Computed values

| formula | symmetry | case | theory | remark | result | experimental value |
|---|---|---|---|---|---|---|
| TaW₅Ti₂ | I4/mmm | - | DFT-r2SCAN | - | average volume per atom 16.1 Å^3/atom | - |
| BaIr₂Sn₂ | P4/nmm | - | DFT-r2SCAN | - | ΔEf -0.48 eV/atom | - |
| Zn₂TaN₃ | Cmc2₁ | - | DFT-r2SCAN | signs depend on the cell's orientation | second-order nonlinear coefficient d33 22.8 pm/V; second-order nonlinear coefficient d31 -9.75 pm/V; second-order nonlinear coefficient d32 -8.54 pm/V | - |
| Cu₂ZnSiS₄(110) with a Pr₂O₂S(01-11) overlayer | - | - | r2SCAN+rVV10 with HSE06 band edges | 4f levels left out | VBO (film − the substrate) -1.33 eV; CBO (film − the substrate) -0.16 eV | - |
| Ag₆ThF₁₂ | R-3 | - | DFT-r2SCAN | - | maximum ρλ over the transport axes 207 ×10⁻¹⁶ Ω m²; current spin polarization -100 % | - |
| sodium hydroxide | P2₁/m | - | r2SCAN+rVV10 | - | elastic tensor component C44 25.2 GPa; elastic tensor component C55 26.5 GPa; elastic tensor component C66 32.8 GPa; elastic tensor component C15 5.4 GPa; elastic tensor component C25 -9.1 GPa; elastic tensor component C35 13.2 GPa | - |
| ordered PdIn₀.₂₅Al₀.₇₅ | R-3m | - | DFT-r2SCAN | - | volume-normalized absorption cross section of a small nanosphere in water (400–700 nm) 32 μm²/μm³; volume-normalized absorption cross section of a small nanosphere in water (700–1350 nm) 1.6 μm²/μm³ | - |
| tetragonal WO3 | P4/ncc | +2% biaxial strain in the (001) plane | DFT-r2SCAN | - | a-axis lattice constant 5.325 Å; length of lattice vector c 7.905 Å; calculated density 6.870 g/cm³; ⟨dNN⟩ 1.821 Å; distance from oxygen to the furthest atom in its first coordination sphere 1.901 Å; perpendicular strain ε⊥ along the (001) normal -0.529 % | unstrained WO3 (P4/ncc): a = 5.288, c = 7.863 Å (diffraction); unstrained WO3 (monoclinic, P21/c): density 7.2 g/cm³ |
| Al₄GeS₇ | Pmn2₁ | - | DFT-r2SCAN | - | effective LO phonon energy ħω_LO 35 meV | - |
| aurostibite (gold diantimonide) | - | - | Eliashberg theory (on r2SCAN's linear response, with PBEsol's spin-orbit correction) | - | r2SCAN electronic specific heat coefficient γ, including any spin-orbit correction 3.86 mJ/(mol K²); r2SCAN superconducting critical temperature from the anisotropic Eliashberg equations with any spin–orbit coupling (SOC) correction applied 0.2 K; dimensionless e-ph coupling constant 0.40; r2SCAN-based isotropic Migdal–Eliashberg critical temperature corrected for spin-orbit interaction where applicable 0.2 K; clean-limit London penetration depth (r2SCAN, with any spin-orbit correction) 50 nm; r2SCAN superconducting coherence length in the clean limit, including any spin-orbit correction 4287 nm | - |
| RbIn2PuBr6 | R3 | - | r2SCAN+U | - | Pu spin moment magnitude (with SOC) 4.64 μ_B; total spin mag. moment incl. SO coupling 4.86 μB per formula unit | - |
| ZrTi₄N₂ | R-3m | neutral v_Zr center, 28-atom host supercell | DFT-PBEsol | - | electronic DOS in a window of about ±0.4 eV centered on the Fermi energy 0.823 states/eV per atom | - |
| alpha-molybdenum(VI) oxide | - | C_O center, 4c position, (x, y, z) = (0.09, 0.25, 0.52), μi fixed by equilibrium with the crystal's decomposition products | r2SCAN+rVV10 with HSE06 band edges | - | E_f(q = +1, EF = E_VBM) 3.99 eV; E_f(q = -2, EF = E_VBM) 13.95 eV | - |
| V₂W₈Mo₂O₃₅ | P-1 | - | r2SCAN+rVV10 | - | computed bandgap 1.42 eV | - |
| AgInZrTe₃ | P2₁/m | - | r2SCAN+rVV10 | - | formation energy relative to the convex hull 66 meV per atom; E_coh per atom 3.83 eV/atom; calculated density 6.62 g/cm³; heat of formation with spin-orbit effects included -0.601 eV/atom | - |
| VAlGe | P3₂12 | - | DFT-r2SCAN | - | total magnetic moment per atom 0.00 μB per atom | - |
| ordered In₀.₇₅Ga₀.₂₅As | I4/mmm | +1.6% equibiaxial strain in (001), other strain components zero | PET-OMat-S (machine-learned potential) | - | E_strain 4.782 meV per atom; mean in-plane stress σ∥ (positive = tensile) 2.062 GPa | - |
| a-SiLaMgTiOx (Si:La:Mg:Ti = 80:8:6:6) | - | - | DFT-r2SCAN | a learned potential made the glass | ΔEf -2.967 eV/atom | - |
| Y₂CuAuAl₆ | P4mm | - | PBEsol with spin–orbit coupling | - | a-axis resistivity at 300 K 14 μΩ cm; resistivity ρc at T = 300 K 33 μΩ cm | - |
| amorphous Sn65Zn23Si12 oxide | - | - | DFT-r2SCAN | a learned potential made the glass | DC dielectric constant 12.803 | - |
| Ba₂Al | C2/m | - | DFT-r2SCAN | - | calculated density 3.46 g/cm³; E_coh per atom 2.70 eV/atom; density of states at the Fermi level 0.97 per eV per atom | - |
| Rb₂ZnH₄ | Pnma | - | DFT-r2SCAN | - | ΔEf -0.33 eV/atom | - |
| Th₂PON | P3m1 | - | DFT-r2SCAN | - | electron effective mass m* 1.20 m₀ | - |
| KNa₂H₃ | P-3m1 | - | r2SCAN with spin–orbit coupling | - | valence-band spin splitting 0.00 meV; VB spin-splitting coefficient α 0.00 eV Å; spin-splitting energy ΔE (CB) 0.00 meV; k-linear conduction-band spin-splitting coefficient 0.00 eV Å | - |